[HSE06 hybrid DFT] uranium dibismuthide (UBi₂) in Pnma: near-Fermi-level density of states (DOS, window half-width ≈ 0.4 eV) = 0.513 states/eV per atom, spin polarisation of the electronic states near the Fermi level = 27.23 %, maximum site-projected spin moment = 2.548 μ_B; vs measured: UBi2 (P4/nmm): ordered moment = 2.1 μB (for U, 80 K)
[r2SCAN meta-GGA] HfF4 in I41/amd: atomic volume = 12 A^3/atom; vs measured: HfF4 (C2/c): volume = 11.89 Å³/atom (diffraction)
[Tersoff (force field)] zinc oxide (ZnO), +2% uniaxial strain parallel to [112̄0]: strain energy = 0.890 meV per atom, uniaxial tensile stress (negative in compression) = 0.768 GPa
[r2SCAN meta-GGA] GaRhRuCr in F4̄3m (remark: metallic, and in good metals electrons carry most of the heat): Pugh's ratio B/G = 1.73, P-wave velocity V_P = 6.33 km s⁻¹, v_t = 3.62 km s⁻¹, average acoustic velocity = 4.02 km s⁻¹, Debye temperature T_D = 505 K, minimum lattice thermal conductivity κ_min = 1.3 W/(m·K)
[r²SCAN with HSE06 band edges] Al₂CuAgS₄ in I4̄2m, N-for-S substitution (N_S) (remark: further charges may be stable): spectral width of the emission at T = 300 K (e⁻ capture, initial q = 0) = 0.29 eV
[r²SCAN+U] WFeNdNaO₆ in P2₁ (remark: 4f levels left out): spontaneous polarization = 16.0 μC/cm2, upper bound on the polarization switching barrier = 15.2 meV per atom
[r2SCAN meta-GGA] potassium lutetium sulfide (KLuS₂) in R3̄m, at T = 300 K: κ_L along a = 6.1 W/(m·K), b-axis lattice thermal conductivity = 6.1 W/(m·K), lattice thermal conductivity κ_l in the c direction = 2.8 W/(m·K)
[r2SCAN meta-GGA] ordered Rb₀.₅K₀.₅CuC₂ in Pmmm, (2+2) SL: atomic volume = 24 A^3/atom
[r2SCAN meta-GGA] BaAsTeO₆ in P312: net magnetic moment μ = 0.1 Bohr magnetons per atom
[r²SCAN shifted to the HSE06 gap] RbZn4(BO3)3 in P2/c: n(0) = 1.64, high-frequency dielectric constant ε_∞ = 2.68, refractive index at 589 nm = 1.65, static electronic birefringence = 0.059, Δn(589 nm) = 0.061, Abbe number = 58
[r²SCAN+rVV10] AuI3 in P-1: average electron effective mass = 0.51 m_e
[r2SCAN meta-GGA] CrNi2 in Cmcm: ΔE_f = 0.0 eV atom⁻¹
[r²SCAN+rVV10] VB(010)/ZnGa₂O₄(100): shortest nearest-neighbour distance across the interface = 1.71 Å, interfacial dipole energy = -2.30 eV
[r2SCAN meta-GGA] AgScGeS3 in Cmcm: splitting of the top two valence bands = 0.24 eV
[r²SCAN+D3(BJ)] C8H6I4 in P-1, at 3 GPa (remark: without LO-TO splitting): highest phonon wavenumber at q = 0 (without LO–TO splitting) = 3193 cm^-1
[r2SCAN meta-GGA] PbBiO₅P in P1̄: stiffness matrix element C44 = 28.3 GPa, stiffness matrix element C55 = 37.2 GPa, stiffness matrix element C66 = 23.5 GPa, stiffness matrix element C14 = -4.1 GPa, stiffness matrix element C15 = -1.2 GPa, stiffness matrix element C16 = 9.0 GPa
[r²SCAN+U] columbite manganese niobate, at T = 600 K: 50% thermal conductivity accumulation frequency = 69 cm^-1, 90% thermal conductivity accumulation frequency = 223 cm^-1
[r2SCAN meta-GGA] Al₃PdNb₂ in P6₃/mmc: reflectivity (450 nm) = 52 %, reflectivity (550 nm) = 54 %, reflectivity (633 nm) = 54 %, reflectivity (650 nm) = 54 %
[r2SCAN meta-GGA] TaNbC2 in R-3m: bulk elastic modulus = 325 GPa
[r2SCAN meta-GGA] zirconium monosulfide (ZrS) in I4₁md: atomic volume = 18 A^3/atom; vs measured: ZrS (P4/nmm): volume = 19.88 Å³/atom (diffraction)
[r2SCAN meta-GGA] AuBa₆As in P3̄1c: saturation magnetization = 0.003 T
[r2SCAN meta-GGA] Eu₂BN₂Br in R3̄m, at T = 300 K: median mean free path of heat carriers = 22 nm, v_median of heat-carrying phonons = 1.8 km s⁻¹, median τ of heat-carrying phonons = 11 ps
[HSE06 hybrid DFT] orthorhombic perovskite calcium hafnium sulfide, vacancy on the S sublattice (V_S), 4c site (0.47, 0.25, 0.62) (remark: further charges may be stable): (2+/1+) thermodynamic transition level above the valence band edge = 2.22 eV, (2+/1+) thermodynamic transition level below the conduction band edge = 0.12 eV
[r2SCAN meta-GGA] zinc-blende boron arsenide, diffusion of B-site Si via B vacancies, -2 charge state (remark: this method missed its lab check): barrier to long-range migration in 3D = 3.70 eV
[r²SCAN+U] RhMnO₄ in Cmmm: average Bader volume of Mn = 6.8 Å³, average Bader volume of Rh = 10.4 Å³, average Bader volume of O = 10.5 Å³
[r²SCAN+U] NiAsO₄ in I4₁md: bulk elastic modulus = 190 GPa
[r2SCAN meta-GGA] Hf4PtZn3 in Pmm2: reflectivity (450 nm) = 42 %, reflectivity (550 nm) = 48 %, reflectivity (633 nm) = 52 %, reflectivity (650 nm) = 55 %
[r²SCAN + SOC] CdRh2S4 in Fd-3m: valence-band spin-splitting energy = 0.00 meV, valence-band spin-splitting strength α_v = 0.00 eV Å, spin splitting of the conduction band = 0.00 meV, linear spin-splitting coefficient of the conduction band = 0.00 eV Å
[r2SCAN meta-GGA] beta-Cu₃Ti (remark: without LO-TO splitting): highest phonon wavenumber at q = 0 (without LO–TO splitting) = 276 cm^-1
[r2SCAN meta-GGA] Au₂CuMg₈ in Immm: imaginary part of the interband dielectric function at 0.5 eV = 93, imaginary part of the interband dielectric function at 0.75 eV = 61, imaginary part of the interband dielectric function at 1 eV = 35, imaginary part of the interband dielectric function at 1.25 eV = 24, imaginary part of the interband dielectric function at 1.5 eV = 19, imaginary part of the interband dielectric function at 2 eV = 26
[r2SCAN meta-GGA] PbGdF5 in C2/c: Gd spin moment magnitude (with SOC) = 6.84 μ_B, total spin moment (SOC included) = 6.97 μB per formula unit
[r²SCAN+rVV10] Ag₂BaSiTe₂Se₂ in C2: principal EFG component V_zz at the Te site = 37.9 ×10²¹ V/m², Te-site field-gradient asymmetry parameter = 0.78, principal EFG component V_zz at the Se site = 23.9 ×10²¹ V/m², Se-site field-gradient asymmetry parameter = 0.68